DFT results

We ran r2SCAN on CoGeNi3Si3 in No. 6 and found that its mean distance from the Ni site to its 10 nearest neighbours is 2.495 Å.

We ran PBEsol on HgCdSe2 in Cm and found that its volume is 28.5 Å³/atom.

When Ga5AlP2Sb4 in C2 is calculated with OFR2, the hole mass (harmonic mean over directions) is 0.129 m_e.

We ran r2SCAN on Fe3Ni4Zr2 in No. 12 (remark: metallic, and in good metals electrons carry most of the heat) and found that its bulk over shear modulus is 2.72, its longitudinal sound speed is 5.47 km/s, its transverse sound speed is 2.72 km/s, its mean sound speed is 3.05 km/s, its Debye temperature is 383 K and its minimum lattice thermal conductivity is 1.1 W/(m K).

When LaNi8Y3 in No. 160 is calculated with r2SCAN (remark: metallic, and in good metals electrons carry most of the heat), the bulk over shear modulus is 2.67, the longitudinal sound speed is 4.84 km/s, the transverse sound speed is 2.42 km/s, the mean sound speed is 2.71 km/s, the Debye temperature is 325 K and the minimum lattice thermal conductivity is 0.87 W/(m K).

We ran r2SCAN on AgCa2Pt2 in No. 15 and found that its resistivity times mean free path along worst axis is 32.4 ×10⁻¹⁶ Ω m².

When Ba4S2Sb in No. 63 is calculated with HSE06, the calculated band gap is 0.08 eV.

We ran r2SCAN on AlV4Zn in No. 123 and found that its plasma frequency is 2.59 eV, its rms Fermi velocity is 2.65 ×10⁵ m/s, its resistivity times mean free path is 20.8 ×10⁻¹⁶ Ω m², its lowest plasma frequency is 0.96 eV, its highest plasma frequency is 3.10 eV and its resistivity times mean free path along best axis is 14.6 ×10⁻¹⁶ Ω m².

When Ag2CaGa5 in No. 71 is calculated with r2SCAN, the resistivity times mean free path along worst axis is 20.0 ×10⁻¹⁶ Ω m².

When a sulfur-for-nitrogen substitution in CMgN2 in No. 166 (at the allowed chemical potentials that minimize its formation energy) is calculated with r2SCAN with HSE06 band edges, the formation energy with Fermi level in mid gap is 4.51 eV.

We ran HSE06 on an oxygen vacancy defect in amorphous ZrSiO4 (remark: this method missed its lab check; a learned potential made the glass; only 3 of 6 sites gave a value) and found that its standard deviation over sites of the vertical level above valence band (charge +2 to +1) is 0.17 eV, its standard deviation over sites of the vertical level above valence band (charge +1 to 0) is 0.22 eV and its standard deviation over sites of the vertical level above valence band (charge -2 to -1) is 0.35 eV.

We ran r2SCAN on Pt2RhRu in No. 99 and found that its mean interband ε2 from 800 to 2500 nm is 115.

We ran r2SCAN+rVV10 on F6SeZn in No. 148 and found that its density is 4.33 g/cm³, its energy above competing phases is 118 meV/atom and its cohesive energy is 3.22 eV/atom.

We ran MEAM (force field) on the (100) surface of Fe7Co in I4/mmm (4.0 Å film) and found that its surface energy is 2.30 J/m2.

We ran r2SCAN on Ti2Nb4Zn3C3 in C2/c and found that its field gradient Vzz (Ti) is 1.50 ×10²¹ V/m², its field gradient's asymmetry (Ti) is 0.41, its quadrupole coupling size (Ti) is 8.95 MHz and its highest NQR line (Ti) is 1.88 MHz.

When Hg5MgS2Te4 in No. 156 is calculated with vdW-DF3-opt1 (remark: doubtful: it includes the strain energy of another functional's geometry), the energy of formation is -0.21 eV/atom.

When Zr4CdGa in I422 is calculated with HSE06, the volume is 21.4 Å³/atom.

We ran r2SCAN on CeRhSb in No. 216 and found that its volume is 23.9 Å³/atom. In experiments on CeRhSb (Pnma), the volume is 22.42 Å³/atom (293 K, diffraction).

We ran AM05 on BaCaPdSr2 in No. 123 (remark: without LO-TO splitting) and found that its top optical phonon is 172 cm-1.

We ran r2SCAN+rVV10 on C30H30O4 in P-1 and found that its electron mass (at 2° from [1−10]) is 6.3 m_e.

When BGO (Bi4Ge3O12) is calculated with MS2, the energy of formation is -1.52 eV/atom.

When Th(HSO4)2(SO4) in P-1 is calculated with r2SCAN, the mean Bader basin volume (Th) is 16.5 Å³, the mean Bader basin volume (H) is 1.6 Å³, the mean Bader basin volume (S) is 3.4 Å³ and the mean Bader basin volume (O) is 15.4 Å³.

We ran r2SCAN on MoO8PaY2 in No. 65 and found that its field gradient Vzz (Y) is 3.70 ×10²¹ V/m², its field gradient's asymmetry (Y) is 0.16, its field gradient Vzz (Mo) is -4.50 ×10²¹ V/m², its field gradient's asymmetry (Mo) is 0.54, its quadrupole coupling size (Mo) is 2.40 MHz and its highest NQR line (Mo) is 0.684 MHz.

We ran r2SCAN on Ag2Ga8Pd in No. 12 and found that its reflectance (450 nm) is 75 %, its reflectance (550 nm) is 76 %, its reflectance (633 nm) is 76 % and its reflectance (650 nm) is 76 %.

We ran r2SCAN on GdMo2O8Tl in No. 164 and found that its mean Bader basin volume (Tl) is 29.6 Å³, its mean Bader basin volume (Gd) is 15.0 Å³, its mean Bader basin volume (Mo) is 11.5 Å³ and its mean Bader basin volume (O) is 19.4 Å³.

We ran r2SCAN+U+rVV10 on Cl5MnTl3 in No. 140 and found that its energy above hull is 27 meV/atom, its density is 5.63 g/cm³ and its formation energy with spin-orbit coupling is -1.249 eV/atom.

We ran r2SCAN on UMn4Al8 in I4/mmm and found that its sizes of spin moments (with spin-orbit coupling, U) is 2.29 μB, its sizes of spin moments (with spin-orbit coupling, Mn) is 2.85 μB and its net spin moment (with spin-orbit coupling) is 8.18 μB per formula unit.

We ran r2SCAN+rVV10 on SnF3(100) with a FePt(001) overlayer (remark: this method failed a lab check: work of separation) and found that its work of separation is 1.96 J/m².

We ran HSE06 on a random alloy of B0.969Al0.031As in No. 216 and found that its calculated band gap with spin-orbit coupling is 1.74 eV and its calculated gap bowing is 1.20 eV.

When electrons in HfS5Sc2 in No. 63 is calculated with r2SCAN + SOC, the highest power factor over relaxation time (300 K) is 9.5 ×10¹⁰ W/(m K² s), the highest power factor over relaxation time (600 K) is 25 ×10¹⁰ W/(m K² s) and the highest power factor over relaxation time (900 K) is 36 ×10¹⁰ W/(m K² s).

We ran PBEsol+D3 on Se in No. 15 (at a pressure of 2 GPa) and found that its calculated band gap is 0.27 eV. Measurements on Se (trigonal) at ambient pressure find a band gap of 1.8 eV (300 K, direct).

We ran r2SCAN+rVV10 on YScSbTe in R3m and found that its log moment slope with log volume is 1.46 and its hydrostatic bulk modulus is 66.5 GPa.